DFT results

Mg2CdTe3 (space group #131); r²SCAN; volumetric mass density 3.53 g/cm³; energy relative to competing phases 117 meV per atom; E_coh per atom 2.66 eV atom⁻¹
Ag2InBS4 (space group #82), +2% biaxial strain in the (001) plane; r2SCAN+D3(BJ) (remark: without LO-TO splitting); highest-frequency Γ mode without LO–TO splitting 604 1/cm
Cu18MnIn9Ga7HfO36 (space group #156); r²SCAN; volumetric mass density 6.40 g/cm³; energy relative to competing phases 79 meV per atom; E_coh per atom 4.53 eV atom⁻¹
LiAg3HfS4 (space group P-43m); r²SCAN; calculated energy band gap 1.83 eV
Mn6Mo2W (space group Fmmm); r2SCAN+rVV10 (remark: doubtful); net magnetic moment μ 1.62 Bohr magnetons per atom
Rb2Si4O9 (space group P63/m); r²SCAN; E above hull 6 meV per atom; E_coh per atom 5.90 eV atom⁻¹; volumetric mass density 3.77 g/cm³ [measured: Rb2Si4O9 (amorphous): density = 2.862 g/cm³]
GaCrO3 (space group #15); r2SCAN+U; bulk modulus 192 GPa
Ag2GeSe2S (space group Cmc21); r2SCAN with spin–orbit coupling (remark: The undoped crystal's own electrons and holes change the coefficient by 10 μV/K or more up to 10¹⁸ per cm³ at 600 K and up to 10¹⁹ at 900 K, and the second set's often at heavier doping and lower temperature too. Those values, of which some even have their sign reversed, hang on the gap, and on giving electrons and holes the same relaxation time. r2SCAN usually makes a gap too narrow. HSE06 gives these bands a gap of 1.05 eV); intrinsic a-axis conductivity normalised by the relaxation time τ at room temperature 0.00013 ×10¹⁸ per Ω m s; intrinsic a-axis conductivity normalised by the relaxation time τ at 600 K 0.034 ×10¹⁸ per Ω m s; intrinsic a-axis conductivity normalised by the relaxation time τ at 900 K 0.27 ×10¹⁸ per Ω m s; intrinsic b-axis conductivity per unit relaxation time (σ_b/τ) at room temperature 0.00011 ×10¹⁸ per Ω m s; intrinsic b-axis conductivity per unit relaxation time (σ_b/τ) at T = 600 K 0.032 ×10¹⁸ per Ω m s; intrinsic b-axis conductivity per unit relaxation time (σ_b/τ) at T = 900 K 0.25 ×10¹⁸ per Ω m s
Cd2AsCl2 (space group #14); r2SCAN+rVV10; formation energy -0.91 eV atom⁻¹
Cu2ZnSiSSe3 (space group #8); r²SCAN; unit-cell edge length a 7.670 Å; b 7.733 Å; lattice constant c 6.655 Å
Sc2SnGeSb2Te8 (space group #6); CAM-B3LYP; calculated minimum direct energy gap 2.410 eV
BeAl2SiN4 (space group I-42m), Si vacancy; r2SCAN with HSE06 band edges; emission linewidth at room temperature for electron capture by the +2 charge state 0.62 eV
Sr4PtZn3 (space group #25); r²SCAN; ω_p 3.42 eV; v_F,rms 4.40 ×10⁵ m/s; ρ·λ 21.0 ×10⁻¹⁶ Ω m²; min. plasma freq. 2.29 eV; max. plasma freq. 4.32 eV; ρλ product along the best axis 14.6 ×10⁻¹⁶ Ω m²
FrNa2AsSe4 (space group #121); TASK; electron band mass 1.02 mₑ
BaHgO2 (space group #194); HSE06; cell volume per atom 23.9 A^3/atom [measured: BaHgO2 (P6322): volume = 20.59 Å³/atom (diffraction)]
BaPbSe2 (space group #166); PBEsol; m_h* (harmonic average over directions) 0.343 mₑ; Voigt–Reuss–Hill shear modulus 23.94 GPa; isotropic Young's modulus in the Voigt–Reuss–Hill (VRH) scheme 61.31 GPa; C11 75.82 GPa; C12 24.49 GPa
VMo (space group Cmm2); HSE06; DOS within ~0.2 eV of E_F 0.689 states/eV per atom
SrCaMgSi2O7 (space group #4); r²SCAN; slope of E_g versus pressure 44.5 meV/GPa; calculated slope of E_g versus the natural logarithm of volume -4.13 eV; calculated logarithmic volume derivative of the minimum direct bandgap -4.02 eV; K 92.8 GPa
Ti2CrCo3Sb3 (space group #44); PBEsol; cell volume per atom 16.2 A^3/atom
FeCo4Ge (space group C2/m); r²SCAN; C46 3.1 GPa
KNaFeSi4O10 (space group P-1), (001) surface, ending in O over O and NaFe, from the bulk band edges; HSE06; surface electron affinity (EA) 2.18 eV
tetragonal Sn(100)/α-Li3N(11-20) stack; r2SCAN+rVV10; shortest nearest-neighbor distance across the interface 2.21 Å; interfacial dipole 1.35 eV
Zr8C4N3O (space group R-3m), neutral C vacancy (site 2 of 2), 32-atom cell; MVS; DOS within ~0.4 eV of E_F 0.275 states/eV per atom
Mn2Al4GaGe (space group #187), 1 + 1 superlattice; LDA; net magnetic moment μ 0.04 Bohr magnetons per atom